Q: What does r2SCAN meta-GGA give for chalcopyrite ZnGeSb<sub>2</sub>?
A: The lattice constant a is 6.120 Å and the lattice constant c is 12.16 Å.

Q: What does HSE06 hybrid DFT give for Mg<sub>2</sub>Zn<sub>3</sub>S<sub>5</sub> in R3m?
A: The lattice constant a is 3.899 Å, the lattice constant c is 47.93 Å, the density is 3.198 g/cm³, the mean distance to the nearest neighbour is 2.373 Å, the shortest distance from Mg to its first shell of neighbours is 2.412 Å and the longest distance from Mg to its first shell of neighbours is 2.455 Å.

Q: What does vdW-DF-cx give for Fe<sub>2</sub>BP<sub>3</sub>O<sub>12</sub> in P6<sub>3</sub>/m?
A: The lattice constant a is 8.017 Å and the lattice constant c is 7.451 Å.
In the lab, Fe2BP3O12 (P63/m) shows a = 8.031, c = 7.409 Å (hexagonal).

Task: estimate the r2SCAN+rVV10 result for TiBr2 in P-3m1.
Answer: lattice constant a 3.786 Å and lattice constant c 6.273 Å
In the lab, it shows a = 3.629, c = 6.492 Å (CdI2 type).

Task: estimate the r2SCAN meta-GGA result for Ag<sub>2</sub>SnSbTe<sub>4</sub> in P2/m.
Answer: lattice constant a 7.406 Å, lattice constant b 4.305 Å and lattice constant c 7.470 Å

Q: What does HSE06+D3 give for Rb<sub>3</sub>Sb<sub>2</sub>Br<sub>9</sub> in P-3m1?
A: The lattice constant a is 7.694 Å and the lattice constant c is 9.534 Å.
As measured, Rb3Sb2Br9 (P-3m1) has a = 7.939, c = 9.718 Å (diffraction).

Task: estimate the r2SCAN meta-GGA result for MgMoO4 in Cmcm.
Answer: lattice constant a 5.738 Å, lattice constant b 8.608 Å, lattice constant c 6.328 Å, density 3.916 g/cm³ and mean distance to the nearest neighbour 1.813 Å

Task: estimate the r2SCAN meta-GGA result for LaAuTiO<sub>4</sub> in P4/nmm (under an applied pressure of 9 GPa).
Answer: lattice constant a 3.615 Å, lattice constant c 13.58 Å, density 8.374 g/cm³, mean distance to the nearest neighbour 2.071 Å and mean distance from the Au site to its first shell of neighbours 2.347 Å

Q: What does r2SCAN meta-GGA give for Fe2TeSeS2 in Pm, No. 6 (8 GPa)?
A: The lattice constant a is 4.717 Å, the lattice constant b is 3.502 Å, the lattice constant c is 5.637 Å, the density is 6.840 g/cm³, the mean distance to the nearest neighbour is 2.274 Å and the shortest distance from Se to its first shell of neighbours is 2.298 Å.

Task: estimate the r2SCAN meta-GGA result for MgPd<sub>2</sub>Zn in P4/mmm.
Answer: lattice constant a 2.967 Å, lattice constant c 6.728 Å, density 8.480 g/cm³, mean distance to the nearest neighbour 2.662 Å and shortest distance between two atoms 2.634 Å

Task: estimate the DFT (PBEsol) result for Ru2Ag3Cu3 in C2/m.
Answer: lattice constant a 4.675 Å, lattice constant b 2.691 Å, lattice constant c 17.74 Å, density 10.70 g/cm³, mean distance to the nearest neighbour 2.648 Å and mean distance from Ru to its 12 nearest neighbours 2.703 Å

Task: estimate the r2SCAN+D4 result for spinel-type K<sub>2</sub>Cd(CN)<sub>4</sub>.
Answer: lattice constant a 12.822 Å
Experiment gives K2Cd(CN)4 (Fd-3m) a = 12.87 Å (H1_1 (spinel type), diffraction).

Task: estimate the r2SCAN meta-GGA result for Cd<sub>4</sub>Hf<sub>3</sub>SnO<sub>12</sub> in P-1 (+1.5% [001] uniaxial strain).
Answer: lattice constant a 5.477 Å, lattice constant b 5.627 Å, lattice constant c 8.068 Å, density 8.655 g/cm³, mean distance to the nearest neighbour 2.114 Å and shortest distance from O to its first shell of neighbours 2.058 Å

Task: estimate the DFT (PBEsol) result for Co3NiCu2 in P4mm (+1% biaxial strain in the (001) plane).
Answer: lattice constant a 2.483 Å, lattice constant c 10.48 Å, density 9.313 g/cm³, mean distance to the nearest neighbour 2.436 Å, shortest distance from Cu to its first shell of neighbours 2.483 Å and longest distance from Cu to its first shell of neighbours 2.530 Å

Task: estimate the DFT (PBEsol) result for a sulfur atom occupying a chlorine lattice site (S<sub>Cl</sub>) in UPO<sub>4</sub>Cl in Cmcm (site fraction 1/4).
Answer: lattice constant a 5.150 Å, lattice constant b 11.75 Å, lattice constant c 6.958 Å, mean distance from the doped site to its 8 nearest neighbours 2.988 Å and change in volume per atom -0.898 %

Task: estimate the r2SCAN meta-GGA result for AgAl<sub>4</sub> in R-3m.
Answer: lattice constant a 2.873 Å, lattice constant c 33.97 Å, density 4.426 g/cm³, mean distance to the nearest neighbour 2.804 Å, shortest distance from Ag to its first shell of neighbours 2.814 Å and longest distance from Ag to its first shell of neighbours 2.873 Å

Task: estimate the HSE06 hybrid DFT result for Sr<sub>2</sub>ZrO<sub>2</sub>Se<sub>2</sub> in I4/mmm.
Answer: lattice constant a 4.230 Å, lattice constant c 16.05 Å, density 5.280 g/cm³ and mean distance to the nearest neighbour 2.521 Å

Q: What does r2SCAN meta-GGA give for a nickel atom occupying an aluminum lattice site (Ni<sub>Al</sub>) in cubic AlSb (site fraction 1/27)?
A: The lattice constant a is 6.162 Å, the mean distance from the doped site to its 4 nearest neighbours is 2.521 Å and the change in volume per atom is -0.756 %.

Task: estimate the r2SCAN meta-GGA result for Pt2Cu2Al in R-3m.
Answer: lattice constant a 2.728 Å, lattice constant c 32.10 Å, density 13.11 g/cm³ and mean distance to the nearest neighbour 2.591 Å

Q: What does DFT (PBEsol) give for Pb<sub>4</sub>Sn<sub>2</sub>STe<sub>5</sub> in P3m1?
A: The lattice constant a is 4.455 Å, the lattice constant c is 21.80 Å, the density is 7.695 g/cm³ and the mean distance to the nearest neighbour is 3.119 Å.

Task: estimate the r2SCAN meta-GGA result for Hf<sub>8</sub>NiCo<sub>3</sub> in P4/mmm.
Answer: lattice constant a 3.167 Å, lattice constant c 21.29 Å, density 12.93 g/cm³, mean distance to the nearest neighbour 2.754 Å, shortest distance from Hf to its first shell of neighbours 2.736 Å and longest distance from Hf to its first shell of neighbours 3.217 Å

Task: estimate the PBE+D3 result for CdI2-type GeI<sub>2</sub>.
Answer: lattice constant a 4.215 Å and lattice constant c 6.846 Å
As measured, it has a = 4.249, c = 6.833 Å (hexagonal, single crystal).

Q: What does r2SCAN meta-GGA give for Li5NbO5 in C2/c?
A: The lattice constant a is 5.661 Å, the lattice constant b is 9.215 Å and the lattice constant c is 8.948 Å.

Task: estimate the HSE06 hybrid DFT result for Tl<sub>2</sub>VSCl<sub>5</sub> in I4mm.
Answer: lattice constant a 6.886 Å, lattice constant c 10.13 Å, density 4.624 g/cm³, mean distance to the nearest neighbour 2.522 Å, shortest distance from Cl to its first shell of neighbours 2.295 Å and longest distance from Cl to its first shell of neighbours 2.556 Å